First-principles data

[PBEsol] orthorhombic SnHfO4 (Cmmm), (100) biaxial strain, ε = -2.25%: energy relative to the unstrained structure = 22.52 meV/atom, mean in-plane stress (negative in compression) = -13.38 GPa
[vdW-DF2] rhombohedral Sb2STe2 (R-3m) (remark: doubtful: the gap is so narrow that the bands may be inverted): conduction-band effective mass = 0.08 m₀
[vdW-DF-cx+SOC] trigonal Mo3NbS2Se6 (P3m1): mean density of states in a window of roughly ±0.4 eV centred on E_F = 0.226 states/eV per atom
[r2SCAN] hexagonal V3Ca5O13 (P63/m): average volume per atom = 13.8 Å³/atom
[r2SCAN] rhombohedral Sn2Rh4Mn (R-3m): Rh–Sn nearest-neighbor distance = 2.62 angstrom, Mn–Rh nearest-neighbor distance = 2.65 angstrom
[r2SCAN] trigonal BiTe4I (P3m1) (remark: without LO-TO splitting): ω_max(Γ) = 174 cm⁻¹
[HSE06] AuSO4 (C2/c): calculated band gap = 2.40 eV
[PBEsol] monoclinic Ca4Sr2SeTe5 (C2/m), ε_[010] = -1%, uniaxial: average volume per atom = 31.7 Å³/atom
[HSE06] tetragonal Al3Si2N3O4 (I-4m2): mean density of states in a window of roughly ±0.4 eV centred on E_F = 0.075 states/eV per atom
[HSE06] monoclinic InCa2SbO6 (C2/m): calculated band gap = 3.86 eV [expt.: InCa2SbO6 (P21/c): band gap 4.5 eV (powder, diffuse reflectance)]
[r2SCAN] triclinic HgLaRb2F8 (P-1): absolute value of eQV_zz/h at the lanthanum nucleus = 88.0 MHz, highest NQR transition frequency for La = 18.3 MHz
[r2SCAN+rVV10] monoclinic C8H12O2 (P21): ΔE_hull = 155 meV/atom, cohesion energy = 4.59 eV atom⁻¹, density = 1.32 g cm⁻³
[HSE06] NaNO (P21/c), F on O's site, site 4e at 0.03 0.15 0.86: ε(0/+1) − E_v = 1.48 eV, E_c − ε(0/+1) = 3.41 eV, ε(-1/0) − E_v = 2.73 eV, E_c − ε(-1/0) = 2.17 eV
[r2SCAN] orthorhombic NaB(OH)4 (sodium tetrahydroxyborate) (P212121): modulus of elasticity in shear = 18.6 GPa, Young's modulus E = 48.0 GPa, lateral contraction ratio ν = 0.29, density = 2.08 g cm⁻³, B = 36.7 GPa, A^U = 0.48 [expt.: NaB(OH)4 (triclinic, P-1): density 1.91 g/cm³ (specific gravity)]
[r2SCAN] orthorhombic Al2GaCu2Ba (Cmcm): 44 component of the elastic stiffness tensor in Voigt notation = 63.9 GPa, 55 component of the elastic stiffness tensor in Voigt notation = 58.3 GPa, 66 component of the elastic stiffness tensor in Voigt notation = 45.3 GPa
[r2SCAN+rVV10] orthorhombic VF5 (vanadium pentafluoride) (Pnma): electron mass parallel to the b-axis = 2.2 m₀, electron effective mass m_e* along the a direction = 10 m₀